Simulation summary

When Sc6BTe5 (C2/m, monoclinic) is calculated with DFT (r2SCAN), the Fermi-level density of states g(EF) in the presence of SOC is 0.23 per eV per atom.
We ran SevenNet-0 (machine-learned potential) on AlB2-type calcium disilicide and found that its volume per atom is 20.5 Å³/atom. When CaSi2 (P-3m1) is measured, the volume is 22.25 Å³/atom (diffraction).
When Fe3Pd4 (R3, rhombohedral) is calculated with r2SCAN+rVV10, the spin polarization P close to the Fermi level is -65.88 % and the max. atomic spin moment ms is 3.315 Bohr magnetons.
We ran DFT (r2SCAN) on SrAg6Ge2 (P4/mmm, tetragonal) and found that its abs(CQ) for Ge is 34.3 MHz and its Ge NQR frequency ν_NQR (highest line) is 5.72 MHz.
We ran r2SCAN + spin-orbit coupling on FrAs2 (C2/m, monoclinic) and found that its electronic band gap at the r2SCAN+SOC level is 0.64 eV.
We ran DFT (r2SCAN) on Zr2CoB6 (Pbam, orthorhombic) and found that its shortest B–B bond length is 1.69 Å, its NN Co–B separation is 2.24 Å and its NN Zr–B separation is 2.46 Å.
When Pb3ZrTi2O9 (Pmm2, orthorhombic) is calculated with DFT (r2SCAN), the energy above the convex hull is 23 meV atom⁻¹, the crystal binding energy relative to isolated atoms is 5.86 eV atom⁻¹, the density ρ is 7.75 g/cm³ and the formation energy per atom including spin-orbit coupling is -2.524 eV atom⁻¹.
We ran GW (G0W0@HSE06) on chalcopyrite AgGaS2 (I-42d) (-1.6% biaxial strain in the (100) plane) and found that its calculated minimum direct energy gap is 2.610 eV. In the lab, unstrained AgGaS2 (chalcopyrite, I-42d) shows a band gap of 2.7 eV (298 K).
We ran r2SCAN+SOC on Ca6Mg2Cu3Ag (I4mm, tetragonal) and found that its DOS within ~0.4 eV of EF is 0.693 states/eV per atom and its Ca3MgAg2–Ca3MgCu2 mixing energy (P4/mmm endmembers as reference) is 3.988 meV atom⁻¹.
When Ni14GaAs (P4/mmm, tetragonal) is calculated with DFT (r2SCAN), the plasma energy ħω_p is 3.66 eV, the r.m.s. Fermi speed is 2.17 ×10⁵ m/s, the electrical resistivity times electron MFP is 10.9 ×10⁻¹⁶ Ω m², the lowest free-carrier plasma energy is 3.36 eV, the largest principal value of ωp is 3.80 eV and the ρλ product along the best axis is 10.5 ×10⁻¹⁶ Ω m².
We ran HSE06 + spin-orbit coupling on electrons in octalithium silicate (Li8SiO6) (P63cm, hexagonal) and found that its S (300 K, doping 1e+18 cm⁻³) is -433 μV K⁻¹, its S (300 K, doping 1e+19 cm⁻³) is -239 μV K⁻¹ and its S (300 K, doping 1e+20 cm⁻³) is -84 μV K⁻¹.
When Ag(BF4)2 (C2/m) is calculated with hybrid DFT (HSE06), the highest Ag on-site moment magnitude within atom-centered spheres is 0.67 Bohr magnetons.
When Mg on the Sc site (Mg_Sc) in wolframite-type scandium orthotantalate (optimal growth conditions for forming the defect) is calculated with r2SCAN with HSE06 band edges (remark: further charges may be stable), the E_form at the VBM (q = +1) is 1.04 eV, the E_form at the VBM (q = 0) is 1.60 eV and the E_form at the VBM (q = -1) is 2.63 eV.
When Pd2Bi3 (R-3c, rhombohedral) is calculated with r2SCAN+rVV10, the Fermi-level density of states g(EF) in the presence of SOC is 0.52 per eV per atom.
When Ag2B2SeTe3 (C2) is calculated with DFT (PBEsol) (remark: without LO-TO splitting), the ω_max(Γ) is 556 1/cm.
We ran r2SCAN+rVV10 on amorphous 44.4In2O3–16.9Ga2O3–22.6SnO2–16.1WO3 (mol%) (remark: a learned potential made the glass) and found that its mean Born effective charge of gallium is 3.05 e, its mean Born effective charge of indium is 3.37 e, its mean Born effective charge of oxygen is -2.12 e, its mean Born effective charge of tin is 4.12 e and its mean Born effective charge of tungsten is 5.76 e.